Simulation summary

With DFT (LDA), we obtain for Sn2Pb2SeTe3 (P3m1) (remark: doubtful: the gap is so narrow that the bands may be crossed or inverted) a calculated direct band gap of 0.176 eV.
With DD-r2SCANH, we obtain for ordered MgSn0.5Si0.5N2 (I-42m) a calculated direct band gap of 3.811 eV.
Calculations on Br2GaI (P-1) with DD-r2SCANH yield a calculated direct band gap of 5.513 eV.
Calculations on indium nitride (InN) (P63/mmc) with r2SCAN50 yield a calculated direct band gap of 2.930 eV. Measurements on InN (wurtzite, P63mc) find a band gap of 0.69 eV (0 K).
Calculations on O4Pb2Sn (P1) with DSH+SOC yield a calculated direct band gap of 3.455 eV.
With DSH, we obtain for Ac2H4S (R-3m) a calculated direct band gap of 4.101 eV.
Calculations on zinc blende gallium antimonide (F-43m) (biaxial ε∥ = +1.6%, (111) plane) with hybrid DFT (HSE06) yield a calculated direct band gap of 0.516 eV. Measurements on unstrained GaSb (F-43m) find a band gap of 0.8 eV (80 K, optical absorption edge).
Calculations on the (11-20) surface of ordered Hg0.25Zn0.75Se (P3m1) (6.1-Å-thick slab) with HISS yield a calculated direct band gap of 3.009 eV.
Calculations on TlSr2BiO5 (Immm) with evGW0@r2SCAN yield a calculated direct band gap of 3.737 eV.
With r2SCAN+rVV10, we obtain for C6H7FO3 (P1) a calculated direct band gap of 5.468 eV.
Calculations on lithium orthotantalate (Li3TaO4) (C2/m) with hybrid DFT (HSE06) yield a calculated direct band gap of 3.881 eV. Experimentally, Li3TaO4 (alloy, Fm-3m) has a smallest direct gap of 4.95 eV (diffuse reflectance).
With DFT (LDA), we obtain for the (100) surface of Ba4ClSbTe2 (I4/mmm) (13.7-Å-thick slab) a calculated direct band gap of 0.667 eV.